r2SCAN+rVV10 predicts that La3Ba5Te8 (R-3m) (remark: metallic, and in good metals electrons carry most of the heat) has a Pugh ratio (K/G) of 1.85, a longitudinal acoustic velocity of 3.56 km s⁻¹, a transverse speed of sound of 1.99 km s⁻¹, an average elastic wave velocity vm of 2.22 km s⁻¹, a Debye temperature of 195 K and an amorphous limit of the lattice thermal conductivity of 0.37 W/(m K).

r2SCANh predicts that Ruddlesden-Popper Sr2TiO4 (I4/mmm) has a calculated bandgap energy of 3.30 eV. As measured, Sr2TiO4 (I4/mmm) has an optical gap of 3.46 eV (from a Tauc plot for an indirect gap, at an unstated temperature, by diffuse reflectance, on a powder).

r2SCAN meta-GGA gives Sc4IrCu3 (R-3m) a Fermi-level density of states of 0.70 per eV per atom.

r2SCAN meta-GGA predicts that Zn9Au2Ca (I41/amd) has an unscreened Drude plasma frequency ħω_p of 4.28 eV, a minimum unscreened ħω_p over polarizations of 3.56 eV, a ħω of the lowest plasmon of 11.10 eV, a localized surface plasmon resonance quality factor −ε1/ε2 at 633 nm of 0.58, a solar absorptance at zero transmittance of 29 % and a luminous transmittance T_lum for a 10 nm thin film of 17 %.